Compound & Symmetry & System & measured & Method & Remark & Result \\
\hline
FrMgGaF$_{6}$ & Imma & - & - & r2SCAN & - & average volume per atom 15 Å³ per atom \\
ZnInGaTe$_{4}$ & I-4 & - & - & r2SCAN+rVV10 & - & rms displacement of Te along c at 298 K 0.115 Å; root-mean-square displacement of tellurium perpendicular to the c axis at 298 K 0.112 Å \\
BaAg2SnTe3S & P1 & - & - & r2SCAN+rVV10 & - & E$_{form}$ -0.7 eV per atom \\
CdSe (11-20) (P6$_{3}$mc)/PbTe (100) (Fm-3m) & - & - & - & r2SCAN+rVV10 & - & work of interfacial separation 0.305 J/m^2; shortest interfacial contact distance 2.97 Å; interface dipole 0.374 eV \\
Ba$_{2}$GaAl$_{2}$ & C2/m & - & - & r2SCAN & - & elastic tensor component C$_{46}$ -1.3 GPa \\
zinc-blende InP & F-43m & - & band gap 1.42 eV (zincblende) & HSE06 & - & calculated band-gap energy 1.4 eV \\
LiGaCl4 & P21/c & - & - & r2SCAN & - & Li RMS displacement per axis at 298 K 0.222 Å; Ga RMS displacement per axis at 298 K 0.161 Å; Cl RMS displacement per axis at 298 K 0.187 Å \\
TaIr$_{2}$Cu & P4/mmm & - & - & LDA & - & lowest zone-center optical phonon frequency (negative if imaginary) 107.5 cm^-1 \\
La$_{2}$Si$_{2}$O$_{7}$ (001) (P2$_{1}$/c)/AlInP$_{2}$ (001) (P-4m2) [zincblende (100)], coincidence cell 3 & - & - & - & r2SCAN+rVV10 & - & work of interfacial separation 0.794 J/m^2; shortest interfacial contact distance 2.16 Å \\
MgCu4Al8 & I4/mmm & - & - & r2SCAN & - & average interband contribution to Im(ε) in the 800–2500 nm range 84 \\
MgMnIn$_{4}$S$_{8}$ & R3m & at 600 K & - & r2SCAN & - & κ$_{L}$ along a 2.5 W/m·K; b-axis lattice thermal conductivity 2.5 W/m·K; κ$_{lat}$ (c axis) 2.5 W/m·K \\
CoNi$_{2}$Pt(101) surface & P4/mmm & - & - & r2SCAN & - & vacuum work function 4.7 eV \\
LiZn(CO$_{3}$)(OH) & Pmn2$_{1}$ & Li$_\text{Zn}$ defect & - & r2SCAN with HSE06 band edges & further charges may be stable & transition level ε(0/-1) measured from the VBM 2.16 eV; transition level ε(0/-1) measured down from the CBM 3.77 eV \\
SrPtSbO$_{6}$ & P312 & - & - & r2SCAN & - & average on-site plus induced spin moment μ$_{s}$ per Pt 1 μ_B \\
Ba$_{4}$PI$_{2}$Br & P2/m & - & - & r2SCAN+rVV10 & - & real dielectric function ε$_{1}$(633 nm) 1.6; imaginary part of the dielectric function at 633 nm 0.70 \\
La$_{2}$Ni$_{3}$Ga & Fmmm & - & - & r2SCAN & - & real dielectric function ε$_{1}$(633 nm) -6.9; imaginary part of the dielectric function at 633 nm 22 \\
Zr2RhAu & P4/mmm & - & - & r2SCAN & - & shortest Zr–Rh bond length 2.84 Å; shortest Zr–Au bond length 2.99 Å \\
Ba$_{2}$SrCaO$_{4}$ & P2/m & - & - & r2SCAN & - & E$_{form}$ -2.9 eV per atom \\
Er$_{2}$SiO$_{4}$S & Cmce & - & - & r2SCAN & - & DOS effective mass m$_{d}$* of the conduction band 2.1 m_0; effective density of states in the conduction band at room temperature 7.6e+19 cm^-3; energy separation to the next conduction band 0.29 eV; hole eff. mass 0.78 m_0; m$_{dh}$* 2.1 m_0; effective density of states in the valence band at room temperature 7.5e+19 cm^-3 \\
Ca$_{3}$ZnGe$_{5}$O$_{14}$ & P321 & - & - & r2SCAN & signs depend on the cell's orientation & piezoelectric coefficient d$_{11}$ -2.4 pC/N; piezoelectric coefficient d$_{14}$ 4.2 pC/N \\
Lu$_{6}$NpO$_{12}$ & R-3 & - & - & r2SCAN & - & DOS effective mass m$_{d}$* of the conduction band 24 m_0; effective density of states in the conduction band at room temperature 3e+21 cm^-3; splitting between the lowest CB and the next like-spin CB 0.00 eV; exchange splitting between the conduction band minima of the two spin channels 0.08 eV; m$_{dh}$* 18 m_0; effective density of states in the valence band at room temperature 2e+21 cm^-3 \\
GdScO$_{3}$ (001) (Pnma)/Mg$_{2}$GeO$_{4}$ (110) (Fd-3m) & - & - & - & r2SCAN+rVV10 & - & work of interfacial separation 2.99 J/m^2; shortest interfacial contact distance 1.81 Å; interface dipole -1.32 eV \\
zavaritskite (BiOF) & P4/nmm & (101) surface, ending in F over O & - & r2SCAN & - & surface formation energy 0.6 J/m^2 \\
Ir$_{2}$NiCuAl$_{2}$ & P4mm & -3.6% uniaxial strain along [110], other dimensions held & - & r2SCAN & - & N(E) within ~0.4 eV of E$_{F}$ 0.482 states/eV per atom; axial stress under uniaxial loading (tensile positive) -16.05 GPa \\
Ti$_{2}$CrN$_{3}$ & I4/mmm & - & - & PBEsol & - & N(E) within ~0.2 eV of E$_{F}$ 0.348 states/eV per atom; spin polarization near the Fermi level -14.35 %; Voigt–Reuss–Hill shear modulus 175.3 GPa; VRH Young's modulus 437.4 GPa; C$_{11}$ 538.0 GPa; C$_{12}$ 202.7 GPa \\
chalcopyrite ZnSnSb$_{2}$ & - & - & - & r2SCAN+rVV10 & - & combined compliance S11 + S12 (0 K) 13.5 1/TPa; elastic compliance constant s$_{13}$ at T = 0 K -6.72 1/TPa; elastic compliance constant s$_{33}$ at T = 0 K 20.2 1/TPa \\
Ti2Ni & I4/mcm & - & - & r2SCAN & The state that began with all its spins parallel has lost its moments, and lies 22 meV per spin above this order in r2SCAN, which is far less than parallel spins do in the model. So its spins don't follow the model, and none of these values can be relied on & magnetic transition temperature from mean-field theory (MFT) 548 K; spin-wave bandwidth 440 meV \\
BaSr4Au2O8 & I4/mmm & V on Sr's site & - & r2SCAN with HSE06 band edges & - & PL FWHM (300 K, hole capture, initial charge 0) 0.52 eV \\
AgInTeSe & Cc & Pm$_\text{Ag}$ defect, in the growth that favours it most & - & r2SCAN+rVV10 with HSE06 band edges & further charges may be stable & formation energy (E$_{F}$ = E$_{g}$/2) 2.15 eV \\
Au4Sn2BiSb & I4/mmm & - & - & r2SCAN & - & calculated E$_{gap}$ with SO coupling 0.00 eV \\
ScMoCr$_{4}$ & F-43m & - & - & PBEsol & - & lowest zone-center optical phonon frequency (negative if imaginary) 188.2 cm^-1 \\
Sc$_{4}$CoRh$_{3}$ & Pmmm & - & - & r2SCAN & - & number of electrons in occupied 3d states per Sc atom 1.8; centroid of the occupied Sc 3d PDOS (E$_{F}$ = 0) -2.38 eV; number of electrons in occupied 3d states per Co atom 7.9; centroid of the occupied Co 3d PDOS (E$_{F}$ = 0) -1.91 eV; number of electrons in occupied 4d states per Rh atom 8.4; centroid of the occupied Rh 4d PDOS (E$_{F}$ = 0) -2.83 eV \\